SrLa3Ni2O8 in Amm2 by HSE06 → ε_inf 5.97, index of refraction (n) 2.44, birefringence Δn 0.385, R (below Eg) 0.176, clamped-ion polarisability 27.6 Å³ per formula unit
La2O2Te in I4/mmm by HSE06 → ε_inf 5.89, index of refraction (n) 2.43, birefringence Δn 0.196, R (below Eg) 0.173, clamped-ion polarisability 16.6 Å³ per formula unit
Cs2AgVS4 in Fddd by HSE06 → ε_inf 3.99, index of refraction (n) 2.00, birefringence Δn 0.292, R (below Eg) 0.111, clamped-ion polarisability 28.9 Å³ per formula unit
Ba3Y2O6 in I4/mmm by HSE06 → ε_inf 3.63, index of refraction (n) 1.91, birefringence Δn 0.050, R (below Eg) 0.097, clamped-ion polarisability 22.9 Å³ per formula unit
BiAl2Se4 in P4/nnc by HSE06 → ε_inf 6.93, index of refraction (n) 2.63, birefringence Δn 0.167, R (below Eg) 0.202, clamped-ion polarisability 30.0 Å³ per formula unit
Mg2MnVO6 in P1 by r²SCAN+U and HSE06 → ε_inf 5.63, ionic dielectric constant 15.4, index of refraction (n) 2.37, birefringence Δn 0.171, R (below Eg) 0.166, clamped-ion polarisability 14.4 Å³ per formula unit
C2H6MnO6P2 in P-1 by HSE06 → ε_inf 2.67, index of refraction (n) 1.63, birefringence Δn 0.059, R (below Eg) 0.058, clamped-ion polarisability 13.7 Å³ per formula unit
SrGeIrO6 in P-31c by HSE06 → ε_inf 4.93, index of refraction (n) 2.22, birefringence Δn 0.520, R (below Eg) 0.144, clamped-ion polarisability 16.4 Å³ per formula unit
β-RuP4 by r2SCAN → ε_inf 15.4, ionic dielectric constant 3.61, index of refraction (n) 3.92, birefringence Δn 0.118, R (below Eg) 0.352, clamped-ion polarisability 15.4 Å³ per formula unit
Ca2CuZn2P3 in P63/mmc by r2SCAN → ε_inf 10.3, ionic dielectric constant 7.36, index of refraction (n) 3.21, birefringence Δn 0.189, R (below Eg) 0.275, clamped-ion polarisability 27.0 Å³ per formula unit
double perovskite Ba2HoNbO6 by r2SCAN (remark: has imaginary modes) → ε_inf 4.45, index of refraction (n) 2.11, birefringence Δn 0.000, R (below Eg) 0.127, clamped-ion polarisability 19.2 Å³ per formula unit, largest ωLO among the polar modes 702 1/cm
beta-TaON in P21/c by r2SCAN → ε_inf 7.90, ionic dielectric constant 17.3, index of refraction (n) 2.81, birefringence Δn 0.281, R (below Eg) 0.226, clamped-ion polarisability 5.32 Å³ per formula unit
Sr2Ge3O8 in C2/m by HSE06 → ε_inf 3.28, index of refraction (n) 1.81, birefringence Δn 0.077, R (below Eg) 0.083, clamped-ion polarisability 16.9 Å³ per formula unit
lacunar spinel AlMo4S8 in F-43m by HSE06 → ε_inf 9.16, index of refraction (n) 3.03, birefringence Δn 0.000, R (below Eg) 0.253, clamped-ion polarisability 40.9 Å³ per formula unit
Ag6SeSF2 in P1 by HSE06 → ε_inf 6.45, index of refraction (n) 2.54, birefringence Δn 0.232, R (below Eg) 0.189, clamped-ion polarisability 28.8 Å³ per formula unit
SiSe2 in P21/c by r²SCAN and r²SCAN+rVV10 → ε_inf 5.10, ionic dielectric constant 1.18, index of refraction (n) 2.26, birefringence Δn 0.182, R (below Eg) 0.149, clamped-ion polarisability 11.2 Å³ per formula unit
CuRhGeS4 in Imma by HSE06 → ε_inf 9.90, index of refraction (n) 3.15, birefringence Δn 0.119, R (below Eg) 0.268, clamped-ion polarisability 21.6 Å³ per formula unit
Na3B7O12 in P-1 by r2SCAN → ε_inf 2.32, ionic dielectric constant 2.72, index of refraction (n) 1.52, birefringence Δn 0.037, R (below Eg) 0.043, clamped-ion polarisability 17.0 Å³ per formula unit
NaV2O5 in Pmmn, on the r2SCAN+U structure by PBEsol (remark: on the structure from r²SCAN+U) → ε_inf 7.74 [experiment: electronic permittivity = 7.7 (single crystal, along b, 300 K, oscillator fit to infrared reflectivity)]
Ca2MnFeO5 in Pnma by HSE06 → ε_inf 4.35, index of refraction (n) 2.09, birefringence Δn 0.032, R (below Eg) 0.124, clamped-ion polarisability 13.9 Å³ per formula unit
barytocalcite BaCa(CO3)2 by r2SCAN → ε_inf 2.73, ionic dielectric constant 5.64, index of refraction (n) 1.65, birefringence Δn 0.161, R (below Eg) 0.061, clamped-ion polarisability 11.7 Å³ per formula unit [experiment: refractive index = 1.525 (at 589 nm, least principal value, mineralogical optical data)]
In7GaO12 in C2/c by HSE06 → ε_inf 4.03, index of refraction (n) 2.01, birefringence Δn 0.002, R (below Eg) 0.112, clamped-ion polarisability 30.4 Å³ per formula unit
Ba3Nb2VO9 in P-3m1 by HSE06 → ε_inf 6.15, index of refraction (n) 2.48, birefringence Δn 0.003, R (below Eg) 0.181, clamped-ion polarisability 30.9 Å³ per formula unit
AuSnF6 in P-1 by r²SCAN+rVV10 and HSE06 → ε_inf 2.53, ionic dielectric constant 3.37, index of refraction (n) 1.59, birefringence Δn 0.131, R (below Eg) 0.052, clamped-ion polarisability 9.20 Å³ per formula unit
SrMgZn2F8 in Cmmm by r2SCAN (remark: has imaginary modes) → ε_inf 2.19, index of refraction (n) 1.48, birefringence Δn 0.044, R (below Eg) 0.038, clamped-ion polarisability 10.6 Å³ per formula unit, largest ωLO among the polar modes 571 1/cm
BaAu2GeTe2S2 in C2 by HSE06 → ε_inf 7.24, index of refraction (n) 2.69, birefringence Δn 0.326, R (below Eg) 0.210, clamped-ion polarisability 37.6 Å³ per formula unit
SnSbBS4 in P21 by HSE06 → ε_inf 6.87, index of refraction (n) 2.62, birefringence Δn 0.519, R (below Eg) 0.200, clamped-ion polarisability 25.9 Å³ per formula unit
Ba2BiScO6 in Fm-3m by r2SCAN → ε_inf 4.64, ionic dielectric constant 22.2, index of refraction (n) 2.15, birefringence Δn 0.000, R (below Eg) 0.134, clamped-ion polarisability 19.3 Å³ per formula unit
WO3 in Pbcn by HSE06 → ε_inf 4.86, index of refraction (n) 2.21, birefringence Δn 0.256, R (below Eg) 0.141, clamped-ion polarisability 7.26 Å³ per formula unit [experiment: WO3 (P21/c): electronic permittivity = 5 (300 K), refractive index = 2.5 (single crystal, 298 K, mean of principal indices, modified Chaulnes method), size of the birefringence = 0.42 (single crystal, 298 K, maximum birefringence, modified Chaulnes method)]
CuGeON in Pmc21 by HSE06 → ε_inf 4.52, index of refraction (n) 2.13, birefringence Δn 0.228, R (below Eg) 0.130, clamped-ion polarisability 6.80 Å³ per formula unit
HgZnSe2 in P-4m2 by HSE06 → ε_inf 7.77, index of refraction (n) 2.79, birefringence Δn 0.006, R (below Eg) 0.223, clamped-ion polarisability 16.9 Å³ per formula unit
double perovskite Ba2MnMoO6 in Fm-3m by HSE06 → ε_inf 4.71, index of refraction (n) 2.17, birefringence Δn 0.000, R (below Eg) 0.136, clamped-ion polarisability 18.2 Å³ per formula unit